First-principles data

At the r2SCAN level, tantalum interstitial migration in diamond-cubic Ge (singly positive, unpaired electrons: 2) shows a migration barrier (in all three dimensions) of 1.11 eV.
At the GW (G₀W₀@r2SCAN) level, rhombohedral BaTiF₆ (R-3m) (under uniaxial strain of +2.4% in the [11-20] direction) shows a calculated band gap of 8.5 eV.
According to r2SCAN + spin-orbit coupling, hole carriers in hexagonal LaCl₃ has a Seebeck coefficient at 900 K (doping 1e+18 per cm³) of 831 μV/K, a Seebeck coefficient at 900 K (doping 1e+19 per cm³) of 633 μV/K, a Seebeck coefficient at 900 K (doping 1e+20 per cm³) of 435 μV/K and a Seebeck coefficient at 900 K (doping 1e+21 per cm³) of 239 μV/K.
At the r2SCAN level, tetragonal FePdPtAu (P4mm) shows a plasma frequency of 6.08 eV, a rms Fermi velocity of 6.73 ×10⁵ m/s, a resistivity times mean free path of 11.0 ×10⁻¹⁶ Ω m², a lowest plasma frequency of 5.98 eV, a highest plasma frequency of 6.13 eV and a resistivity times mean free path along best axis of 10.7 ×10⁻¹⁶ Ω m².
At the r2SCAN level, PdCu3Ga3 (P63/m) shows a resistivity times mean free path along worst axis of 14.5 ×10⁻¹⁶ Ω m².
According to r2SCAN+rVV10, the tetragonal Sr₄BiAsO (110) surface (I4mm) (outermost layer a half layer of Sr, subsurface Sr₂BiAsO) has an empty surface states below conduction bottom of 0.29 eV and a tensile surface stress averaged over directions of 0.4 N/m.
At the r2SCAN+SOC level, tetragonal TiVGe (P4/nmm) shows a calculated band gap of 0.0 eV.
At the r2SCAN+U level, the orthorhombic Na₂CuCrF₇ (110) surface (Pnma) (outermost layer a half layer of F, subsurface F, F, 2 F, 2 F, Na₄Cu₂Cr₂, 2 F, 2 F, F, F, 2 F and F) shows a surface energy of 0.6 J/m².
According to r2SCAN+rVV10, monoclinic MnSb₄SeS₆ (C2/m) has an electron mass within layers of 0.17 m_e, an electron density of states mass of 0.25 m_e, an effective density of conduction states at 300 K of 3.1e+18 per cm³, a distance to the next conduction band of its spin of 0.24 eV, a hole mass of 0.77 m_e and a hole mass within layers of 0.68 m_e.
At the LDA level, tetragonal NbFeIr₂ (P4/mmm) shows a net moment of 0.1 μB per atom.
At the HSE06 level, chlorine replacing oxygen in amorphous GeO (atomic ratio Ge:O = 33.3:66.7) (site-averaged, E_F − E_VBM = 0, reservoirs: Cl₂ molecules and O₂ molecules) (remark: this method failed its lab check; a learned potential made the glass) shows a formation energy (charge +1) of -0.94 eV.
At the r2SCAN level, monoclinic BaZrSi₂O₇ (P2₁/c) shows an electrons per atom (filled shells, Ba 5p) of 5.9, a band centre from the valence band top (filled shells, Ba 5p) of -10.14 eV, an electrons per atom (filled shells, Zr 4d) of 1.7, a band centre from the valence band top (filled shells, Zr 4d) of -3.15 eV, an electrons per atom (filled shells, Si 3p) of 0.9 and a band centre from the valence band top (filled shells, Si 3p) of -3.88 eV.
According to r2SCAN-L, cubic Sc₄C₃ (I-43d) (-2.4% biaxial (110) strain at constant perpendicular cell length) has a calculated smallest direct gap of 0.319 eV.
According to r2SCAN, rhombohedral NiIrTe₆ (R-3) has a bulk modulus of 71 GPa.
At the r2SCAN+rVV10 level, monoclinic C₂H₇I₃N₂O₂ (P2₁/c) shows a volume of 16 Å³ per atom. In experiments on it, the volume is 15.95 Å³/atom (100 K, diffraction).
At the r2SCAN+U level, triclinic V₅O₉ (P1) shows a mean electron mass of 5.80 electron masses.
At the r2SCAN+rVV10 level, orthorhombic Na₂BaPbSb₂ (Pmc2₁) shows a band centre from the valence band top (filled shells, Sb 5s) of -8.63 eV, an electrons per atom (filled shells, Sb 5p) of 4.3 and a band centre from the valence band top (filled shells, Sb 5p) of -1.77 eV.
According to r2SCAN, trigonal Ta₃CrAl₂C₂ (P3m1) has a magnetisation of 0.24 T and a spin polarisation at Fermi level of -1 %.
At the r2SCAN+U level, PbNiF6 (R-3) (at 300 K) shows a cubic forces at classical thermal displacements percent of harmonic of 21, a four phonon percent of heat carrying phonons scattering of 11 and a tunnelling percent of conductivity of 5.
According to r2SCAN+rVV10, Ba3Ag2 (I4/mmm) has an elastic constant (C11) of 38.3 GPa, an elastic constant (C12) of 12.0 GPa, an elastic constant (C13) of 12.3 GPa, an elastic constant (C33) of 31.2 GPa, an elastic constant (C44) of 9.2 GPa and an elastic constant (C66) of 6.8 GPa.
According to r2SCAN, tetragonal Y₂Cu₄Ga₃Al (P-4m2) has a bulk modulus of 105 GPa.
According to r2SCAN+rVV10, monoclinic Cs₄H₂IBr (P2/m) has a nearest neighbours (Cs–H) of 3.20 Å, a nearest neighbours (Cs–Br) of 3.61 Å and a nearest neighbours (Cs–I) of 3.71 Å.
According to r2SCAN + spin-orbit coupling, electron carriers in monoclinic Ba₅Ta₂O₉(O₂) (C2/c) has a Seebeck coefficient at 600 K (doping 1e+18 per cm³) of -670 μV/K, a Seebeck coefficient at 600 K (doping 1e+19 per cm³) of -472 μV/K, a Seebeck coefficient at 600 K (doping 1e+20 per cm³) of -275 μV/K and a Seebeck coefficient at 600 K (doping 1e+21 per cm³) of -103 μV/K.
According to r2SCAN+rVV10, Sr2Pd4Bi3Sb (P-4m2) has a states at the Fermi level per eV per atom of its element (Sr 4d) of 0.37, a states at the Fermi level per eV per atom of its element (Pd 4d) of 0.28, a states at the Fermi level per eV per atom of its element (Bi 6s) of 0.032, a states at the Fermi level per eV per atom of its element (Bi 6p) of 0.56, a states at the Fermi level per eV per atom of its element (Sb 5s) of 0.095 and a states at the Fermi level per eV per atom of its element (Sb 5p) of 0.29.
According to r2SCAN, monoclinic Sr₂Au₂Zn (C2/m) has an energy of formation of -0.7 eV per atom.
According to r2SCAN, rhombohedral RbLi₆NbO₆ (R-3m) has a mean Bader charge (Rb) of 0.78 e, a mean Bader charge (Li) of 0.88 e, a mean Bader charge (Nb) of 2.85 e and a mean Bader charge (O) of -1.49 e.
According to r2SCAN, rhombohedral Sr₂CaPd₉ (R-3m) has a permittivity at 633 nm (ε1) of -5.3 and a permittivity at 633 nm (ε2) of 19.
At the HSE06 level, trigonal SnGeAsP (P3m1) shows a calculated least direct gap of 0.84 eV, a calculated band gap with spin-orbit coupling of 0.09 eV and a calculated least direct gap with spin-orbit coupling of 0.80 eV.
At the r2SCAN+rVV10 level, boron replacing carbon in orthorhombic GeSiCSn (I2₁2₁2₁) (1 of 8 replaced) (remark: doubtful) shows a substitution energy of -0.2 eV.
At the r2SCAN+rVV10 level, GePSe (Pnna) shows a layer thickness between outermost nuclei of 3.51 Å, a layer spacing in the crystal of 5.97 Å and a shortest contact between layers of 3.56 Å.
At the LDA level, Nb2MoWSe8 (Pm) (-2% biaxial strain in the (001) plane) (remark: doubtful: the cells may differ in a second way, such as a distortion that only some of them made, so their differences needn't come from the stated change) shows a density of states within about 0.4 eV of the Fermi level of 0.434 states/eV per atom.
At the r2SCAN level, tetragonal Hf₃Mn₂Zn (P4/mmm) shows a mean spins with what they induce (Mn) of 1.84 μB.